{"compound": "tetragonal perovskite bismuth cobaltite", "method": "r²SCAN", "volume per atom [Å³ per atom]": 13.1}
{"compound": "NiF3 (nickel trifluoride)", "space_group": "C2/c", "method": "r²SCAN+U", "calculated density [g/cm³]": 4.50, "density of states at the Fermi level [per eV per atom]": 0.034}
{"compound": "calcite CaCO3", "space_group": "R-3c", "system": "+3% uniaxial strain along [0001]", "expt.": "CaCO3 (calcite, R-3c): highest zone-centre phonon = 1440 cm⁻¹ (powder, film, micro-Raman)", "method": "GGA-PBEsol", "remark": "without LO-TO splitting", "highest optical phonon frequency at Γ [cm^-1]": 1427}
{"compound": "Au7 K1 Rb2", "space_group": "P-3m1", "method": "r²SCAN", "magnetization M [μB/atom]": 0.00}
{"compound": "Al1 Na1 Te2", "space_group": "I-42d", "method": "HSE", "calculated minimum vertical gap between the valence and conduction bands [eV]": 3.09}
{"compound": "GaP (gallium phosphide)", "system": "-2.4% biaxial strain parallel to (001)", "expt.": "unstrained GaP (F-43m): bulk modulus = 88.7 GPa", "method": "GGA-PBEsol", "bulk elastic modulus [GPa]": 96}
{"compound": "Gd2 Mg3 Ru1", "space_group": "P4/mmm", "system": "transition: Néel", "method": "r²SCAN", "energy of the spin-disordered state relative to the magnetically ordered state [meV per spin]": 10, "local magnetic moment ratio m_disordered/m_ordered [%]": 100, "pressure difference Δp (magnetically disordered minus ordered) [GPa]": 0.0}
{"compound": "Er1 O6 Sc3", "space_group": "I212121", "system": "non-spin-polarized", "method": "r²SCAN", "calculated density [g/cm³]": 5.30}
{"compound": "ZnTe (zinc telluride)", "system": "-0.5% biaxial strain parallel to (111)", "expt.": "unstrained ZnTe (F-43m): band gap = 2.39 eV (2 K)", "method": "HSE06@PBE", "calculated lowest direct bandgap [eV]": 2.224}
{"compound": "NaCl-type barium sulfide", "system": "+2.4% biaxial strain parallel to (001)", "method": "GGA-PBEsol", "softest optical mode frequency at q = 0 (negative if unstable) [cm^-1]": 117.0, "Tr(κ_L)/3 at 300 K [W/m·K]": 4.433, "κ_L perpendicular to c at 300 K [W/m·K]": 3.908, "c-axis lattice thermal conductivity at 300 K [W/m·K]": 5.483, "mean κ_lat of the monoisotopic crystal at T = 300 K [W/m·K]": 4.450}
{"compound": "Br12 Mn3 W2", "space_group": "P2/m", "method": "r²SCAN+U+rVV10", "remark": "the magnetic order is undecided", "saturation magnetic polarisation J_s [T]": 0.12, "E(lowest non-FM order) − E(FM) [meV per magnetic atom]": -119.6}
{"compound": "Na2CoScO4", "space_group": "P2/m", "method": "r²SCAN+rVV10", "volume per atom [Å³ per atom]": 10.3}
{"compound": "Au1 Ge1 Sr1", "space_group": "P-6m2", "system": "non-spin-polarized", "method": "r²SCAN", "formation energy [eV atom⁻¹]": -0.74}
{"compound": "Cd3 Y1", "space_group": "Pm-3m", "system": "wavelength: 633, thickness: 10", "method": "PBE, from the optical spectrum", "Drude plasma energy ħω_p [eV]": 5.89}
{"compound": "Cl2 Rb1 Tl1", "space_group": "Fd-3m", "method": "r²SCAN", "formation energy [eV atom⁻¹]": -1.70}
{"compound": "Mg6 N2 P1 Sb1", "space_group": "P4/mmm", "method": "a calculation of effective masses (r²SCAN on HSE06's structure, without spin-orbit coupling)", "⟨m_h*⟩ [mₑ]": 0.29, "electron effective mass for density of states calculations [mₑ]": 0.75, "effective electron mass m_n* in the direction of lowest mass [mₑ]": 0.29, "largest principal value of the conduction-band effective mass tensor [mₑ]": 0.30, "energy separation to the next conduction band at the CBM [eV]": 0.02, "m*_DOS,h [mₑ]": 0.45}
{"compound": "Ga7 P1 Sb6", "space_group": "R3m", "method": "r²SCAN+SOC", "remark": "doubtful: it includes the strain energy of another functional's geometry", "formation energy [eV atom⁻¹]": -0.24}
{"compound": "BiO (bismuth monoxide)", "space_group": "R-3m", "method": "DFT-LDA", "volume per atom [Å³ per atom]": 19.2}
{"compound": "rhombohedral barium titanate", "space_group": "R3m", "expt.": "volume = 12.83 Å³/atom (diffraction)", "method": "DFT-LDA", "volume per atom [Å³ per atom]": 12.3}
{"compound": "C1 F2 Y2", "space_group": "P-3m1", "method": "r²SCAN+rVV10", "volume per atom [Å³ per atom]": 14.6}
{"compound": "ordered RuGe0.5Si0.5", "space_group": "P21/m", "method": "GGA-PBE", "density of states N(E) averaged over approximately E_F ± 0.2 eV [states/eV per atom]": 0.736}
{"compound": "MnWO4 (manganese tungstate)", "space_group": "F-43m", "system": "double counting: following, kelvin: 600", "method": "PBEsol+DMFT at 600 K, paramagnetic", "paramagnetic bandgap E_g calculated with DMFT [eV]": 4.4, "largest screened local moment along one axis from paramagnetic DMFT [Bohr magnetons]": 4.8, "max. local √⟨m_z²⟩ (DMFT) [Bohr magnetons]": 4.82}
{"compound": "NbC (niobium carbide)", "space_group": "P63/mmc", "method": "r²SCAN", "elastic constant C33 [GPa]": 596.9, "elastic constant C44 [GPa]": 75.33, "direction-averaged Drude plasma frequency [eV]": 5.425, "ab-plane unscreened plasma frequency [eV]": 4.104, "c-axis unscreened plasma energy [eV]": 7.390, "direction-averaged ρλ [10⁻¹⁶ Ω m²]": 9.994}
{"compound": "CsGaS2-mC16", "space_group": "C2/c", "method": "HSE", "calculated E_g [eV]": 4.42}